Calculated properties

formula	space group	case	method	remark	result	lab value
rock-salt TiB	Fm-3m	-	optB88-vdW	-	density of electronic states g(E) within roughly 0.2 eV on either side of the Fermi level 0.616 states/eV per atom; Fermi velocity averaged over the Fermi surface 5.709 10⁵ m/s; VRH shear modulus G 81.50 GPa; Hill-averaged Young's modulus 211.3 GPa; elastic constant C11 405.8 GPa; elastic constant C12 56.81 GPa	TiB (Pnma): Young's modulus = 371 GPa
B2CTe	-	nanosheet, bilayer, 180° twist, B on top of Te	rev-vdW-DF2	-	density of electronic states g(E) within roughly 0.2 eV on either side of the Fermi level 0.337 states/eV per atom; binding energy per unit area between the two layers 0.555 J/m2	-
CaAl2Si2	P-3m1, no. 164	with the lattice vectors of SrAl2Si2	r²SCAN	-	density of electronic states g(E) within roughly 0.2 eV on either side of the Fermi level 0.070 states/eV per atom	-
C54-titanium disilicide	-	(001) plane strained biaxially by +2%	r²SCAN	-	density of electronic states g(E) within roughly 0.2 eV on either side of the Fermi level 0.342 states/eV per atom; polarization-averaged intraband plasma energy 5.156 eV; ⟨ρλ⟩ (orientational average) 12.92 10⁻¹⁶ Ω m²; elastic strain energy 11.28 meV per atom; half-trace of the in-plane stress tensor (compression negative) 6.173 GPa	unstrained TiSi2 (Fddd): plasma energy = 4.2 eV (optical)
NbSe (niobium monoselenide)	Pm-3m, no. 221	-	r²SCAN	-	density of electronic states g(E) within roughly 0.2 eV on either side of the Fermi level 0.585 states/eV per atom	-
PdCoOSe(11-20) surface	R3m, no. 160	4.8 Å thick film	GGA-PBE	-	density of electronic states g(E) within roughly 0.2 eV on either side of the Fermi level 1.074 states/eV per atom	-
gamma titanium monoaluminide	-	[110] axis strained by +2%, remaining dimensions unchanged	RPBE	-	density of electronic states g(E) within roughly 0.2 eV on either side of the Fermi level 0.934 states/eV per atom; Fermi velocity averaged over the Fermi surface 3.612 10⁵ m/s; polarization-averaged intraband plasma energy 4.702 eV; ⟨ρλ⟩ (orientational average) 9.122 10⁻¹⁶ Ω m²; elastic strain energy 3.154 meV per atom; σ (uniaxial, tension positive) 3.295 GPa	-
YB2 (yttrium diboride)	P6/mmm, no. 191	with the lattice vectors of LuB2	r²SCAN	-	density of electronic states g(E) within roughly 0.2 eV on either side of the Fermi level 0.267 states/eV per atom; Fermi velocity averaged over the Fermi surface 6.562 10⁵ m/s; polarization-averaged intraband plasma energy 5.317 eV; ωp (basal plane) 5.563 eV; Drude ħω_p (c-axis component) 4.787 eV; ⟨ρλ⟩ (orientational average) 11.91 10⁻¹⁶ Ω m²	-
AuO2	I41/amd	(001) surface, 7.1 Å film	GGA-PBE	-	density of electronic states g(E) within roughly 0.2 eV on either side of the Fermi level 1.134 states/eV per atom	-
Zr3TiN4	Pm-3m	-	GGA-PBEsol	-	density of electronic states g(E) within roughly 0.2 eV on either side of the Fermi level 0.384 states/eV per atom	-
TaS2	-	sheet	PBE+D3(BJ)	-	density of electronic states g(E) within roughly 0.2 eV on either side of the Fermi level 0.743 states/eV per atom	-
NbSiAs	P4/nmm, no. 129	(001) plane strained biaxially by -3.6%	LDA	-	density of electronic states g(E) within roughly 0.2 eV on either side of the Fermi level 0.184 states/eV per atom	-
CuRu3	P-6m2, no. 187	with the lattice vectors of MoRu3	LDA	-	density of electronic states g(E) within roughly 0.2 eV on either side of the Fermi level 0.727 states/eV per atom; Fermi velocity averaged over the Fermi surface 5.144 10⁵ m/s	-
TaWN	P3m1, no. 156	-	r²SCAN	-	density of electronic states g(E) within roughly 0.2 eV on either side of the Fermi level 0.566 states/eV per atom; Fermi velocity averaged over the Fermi surface 6.417 10⁵ m/s; VRH shear modulus G 52.96 GPa; Hill-averaged Young's modulus 150.5 GPa; elastic constant C11 411.0 GPa; elastic constant C12 220.6 GPa	-
CoTe2 (cobalt ditelluride)	-	nanosheet, bilayer, 0° twist, Te atop Te	LDA	-	density of electronic states g(E) within roughly 0.2 eV on either side of the Fermi level 0.576 states/eV per atom; binding energy per unit area between the two layers 0.425 J/m2	-
TiTaCu2	P4/mmm	on the lattice of TiTaRu2	LDA	-	density of electronic states g(E) within roughly 0.2 eV on either side of the Fermi level 1.159 states/eV per atom; Fermi velocity averaged over the Fermi surface 1.944 10⁵ m/s; spin polarization near the Fermi level -1.95 %; highest spin magnetic moment among all atomic sites 0.125 Bohr magnetons	-
LaZn	Pm-3m, no. 221	-	rSCAN	-	density of electronic states g(E) within roughly 0.2 eV on either side of the Fermi level 1.006 states/eV per atom; Fermi velocity averaged over the Fermi surface 4.092 10⁵ m/s	-
NbN (niobium mononitride)	P-62m, no. 189	-	GGA-PBEsol	-	density of electronic states g(E) within roughly 0.2 eV on either side of the Fermi level 0.145 states/eV per atom; polarization-averaged intraband plasma energy 3.138 eV; ωp (basal plane) 3.153 eV; Drude ħω_p (c-axis component) 3.109 eV; ⟨ρλ⟩ (orientational average) 30.67 10⁻¹⁶ Ω m²; in-plane ρ0 × λ (⊥ c) 30.13 10⁻¹⁶ Ω m²	NbN (Fm-3m): plasma energy = 10.6 eV (film, ellipsometry), plasma energy = 9.15 eV (film, Drude-Lorentz fit to a published dielectric function)
B20 PtAl	-	-	LDA	-	density of electronic states g(E) within roughly 0.2 eV on either side of the Fermi level 0.214 states/eV per atom	-
Sr2AsH	P4/mmm, no. 123	-	r²SCAN	doubtful	density of electronic states g(E) within roughly 0.2 eV on either side of the Fermi level 0.024 states/eV per atom	-
alpha-aluminium	-	under biaxial strain of +1.5% in the (001) plane, other dimensions fixed	GGA-PBE	-	density of electronic states g(E) within roughly 0.2 eV on either side of the Fermi level 0.392 states/eV per atom; Fermi velocity averaged over the Fermi surface 14.97 10⁵ m/s; polarization-averaged intraband plasma energy 12.52 eV; ωp (basal plane) 12.58 eV; Drude ħω_p (c-axis component) 12.38 eV; ⟨ρλ⟩ (orientational average) 4.949 10⁻¹⁶ Ω m²	unstrained Al (Fm-3m): plasma energy = 15.1 eV (Drude plasma energy), plasma energy = 14.9 eV, plasma energy = 12.3 eV (Drude fit to optical data), product of resistivity and mean free path = 7.6 10⁻¹⁶ Ω m² (single crystal, by Fuchs' model, residual resistivity against thickness)
L12 TiPd3	-	-	LDA	-	density of electronic states g(E) within roughly 0.2 eV on either side of the Fermi level 0.542 states/eV per atom; Fermi velocity averaged over the Fermi surface 2.147 10⁵ m/s	-
CaCu5	P6/mmm, no. 191	-	GGA-PBEsol	-	density of electronic states g(E) within roughly 0.2 eV on either side of the Fermi level 0.433 states/eV per atom; VRH shear modulus G 46.07 GPa; Hill-averaged Young's modulus 120.7 GPa; elastic constant C11 150.8 GPa; elastic constant C12 72.43 GPa; elastic constant C13 77.78 GPa	-
Laves phase RbBi2	-	-	optB88-vdW	doubtful	density of electronic states g(E) within roughly 0.2 eV on either side of the Fermi level 0.329 states/eV per atom	-
Pd2CuIn	P3m1, no. 156	-	WC	-	density of electronic states g(E) within roughly 0.2 eV on either side of the Fermi level 0.473 states/eV per atom; Fermi velocity averaged over the Fermi surface 5.534 10⁵ m/s	-
fcc palladium	-	under 15 GPa	r²SCAN	-	density of electronic states g(E) within roughly 0.2 eV on either side of the Fermi level 1.908 states/eV per atom; Fermi velocity averaged over the Fermi surface 3.132 10⁵ m/s; polarization-averaged intraband plasma energy 7.816 eV; ⟨ρλ⟩ (orientational average) 4.191 10⁻¹⁶ Ω m²	Pd (Fm-3m) at ambient pressure: plasma energy = 5.46 eV (Drude fit by eye to infrared optical constants)
Heusler ScPd2Sn	Fm-3m, no. 225	-	r²SCAN	-	density of electronic states g(E) within roughly 0.2 eV on either side of the Fermi level 0.452 states/eV per atom; Fermi velocity averaged over the Fermi surface 5.298 10⁵ m/s	-
Heusler ScPd2Al	Fm-3m	-	GGA-PBEsol	-	density of electronic states g(E) within roughly 0.2 eV on either side of the Fermi level 0.474 states/eV per atom; Fermi velocity averaged over the Fermi surface 6.353 10⁵ m/s; VRH shear modulus G 42.35 GPa; Hill-averaged Young's modulus 115.8 GPa; elastic constant C11 181.1 GPa; elastic constant C12 128.3 GPa	-
WP (tungsten monophosphide)	P6_3/mmc, no. 194	-	r²SCAN	-	density of electronic states g(E) within roughly 0.2 eV on either side of the Fermi level 0.358 states/eV per atom; Fermi velocity averaged over the Fermi surface 7.228 10⁵ m/s; polarization-averaged intraband plasma energy 6.087 eV; ωp (basal plane) 5.411 eV; Drude ħω_p (c-axis component) 7.253 eV; ⟨ρλ⟩ (orientational average) 10.40 10⁻¹⁶ Ω m²	-
body-centered cubic potassium metal	-	-	LDA	-	density of electronic states g(E) within roughly 0.2 eV on either side of the Fermi level 0.734 states/eV per atom; Fermi velocity averaged over the Fermi surface 8.364 10⁵ m/s	-
Ta2AsP	P-6m2, no. 187	-	GGA-PBE	-	density of electronic states g(E) within roughly 0.2 eV on either side of the Fermi level 0.154 states/eV per atom; Fermi velocity averaged over the Fermi surface 3.783 10⁵ m/s	-
TiWN	I4_1md, no. 109	-	r²SCAN	-	density of electronic states g(E) within roughly 0.2 eV on either side of the Fermi level 0.492 states/eV per atom; VRH shear modulus G 135.1 GPa; Hill-averaged Young's modulus 348.8 GPa; elastic constant C11 517.3 GPa; elastic constant C12 166.7 GPa; elastic constant C13 186.4 GPa	-